At the r2SCAN with HSE06 band edges level, F on O's site in TeO3 (space group R-3c) (in equilibrium with the phases into which the crystal would decompose) (remark: further charges may be stable) shows a ΔE_f(q = +1) with the Fermi energy at the VBM of -1.74 eV and a ΔE_f(q = 0) with the Fermi energy at the VBM of 1.15 eV.
At the r²SCAN level, V_Ga–As_N in wurtzite GaN (remark: As_N–v_Ga can rearrange into a lower defect) shows an E_bind for As_N^0 + V_Ga^-1 ⇌ (As_N-V_Ga)^-1 (positive if bound) of 3.21 eV, an E_bind for As_N^0 + V_Ga^-2 ⇌ (As_N-V_Ga)^-2 (positive if bound) of 2.59 eV and an E_bind for As_N^0 + V_Ga^-3 ⇌ (As_N-V_Ga)^-3 (positive if bound) of 1.77 eV.
Experimentally, Ta0.5W0.5B (alloy, Cmcm) has a bulk modulus of 337 GPa (radial X-ray diffraction in a diamond-anvil cell). At the r²SCAN level, the tantalum tungsten boride TaWB2 (space group Pmmn) shows a bulk modulus K of 328 GPa.
According to r²SCAN, the thallium strontium oxide Tl2SrO4 (space group Pnma) (for T = 300 K) has a lattice heat conductivity of 2.5 W m-1 K-1, an isotopically pure κ_ph of 2.5 W m-1 K-1, a lattice thermal conductivity at a grain size of 100 nm of 2.1 W m-1 K-1, a thermal diffusivity due to phonons of 1.0 mm²/s, a volumetric heat capacity at constant volume of 2.48 MJ/(m³ K) and a heat-capacity-weighted anharmonic phonon linewidth as a percentage of frequency of 4.3.
According to PET-OMAD-S (machine-learned potential), a (100) slab of gold gallium germanide Au5Ga2Ge2 (space group C2/m) (10.7 Å thick) has a γ_surf of 0.6 J m-2.
At the r2SCAN+rVV10 level, a (210)-oriented LiGdHg16Be2Se20 surface (space group P1) shows a γ_surf of 0.4 J m-2.
At the r2SCAN + spin-orbit coupling level, holes in SrPt4As6 (space group C2/c) (remark: The undoped crystal's own electrons and holes change the coefficient by 10 μV/K or more up to 10¹⁹ per cm³ at 600 K and up to 10²⁰ at 900 K, and the second set's often at heavier doping and lower temperature too. Those values, of which some even have their sign reversed, hang on the gap, and on giving electrons and holes the same relaxation time. r2SCAN usually makes a gap too narrow. HSE06 gives these bands a gap of 0.49 eV) shows a Seebeck coefficient S at T = 900 K and doping concentration 1e+18 cm⁻³ of -53 μV/K, a Seebeck coefficient S at T = 900 K and doping concentration 1e+19 cm⁻³ of 36 μV/K, a Seebeck coefficient S at T = 900 K and doping concentration 1e+20 cm⁻³ of 256 μV/K and a Seebeck coefficient S at T = 900 K and doping concentration 1e+21 cm⁻³ of 108 μV/K.
At the r2SCAN+rVV10 level, the cesium platinum uranium selenide Cs2Pt3USe6 (space group Fmmm) shows an effective hole mass parallel to b of 3.0 m₀, a c-axis hole effective mass of 4.2 m₀ and a m_h* along a of 6.0 m₀.
According to r²SCAN, a (010) slab of erbium molybdenum boride ErMoB4 (space group Pbam) (B-terminated, with B and Er beneath) (remark: 4f levels left out) has an azimuthally averaged tensile surface stress of -0.4 N/m.
At the HSE06 level, a random substitutional alloy of Sr2V0.375Sn0.625O4 (space group I4/mmm) shows a computed bandgap energy of 2.9 eV.
According to r²SCAN, SrMg3Ag (space group P21/m) has a 400–700 nm absorption cross section per volume of a sphere in water in the small-particle limit of 20 μm²/μm³ and a 700–1350 nm absorption cross section per volume of a sphere in water in the small-particle limit of 3.7 μm²/μm³.
According to r²SCAN, EuFeOSe (space group Cmc21) has a magnetic moment of 0.0 μB/atom.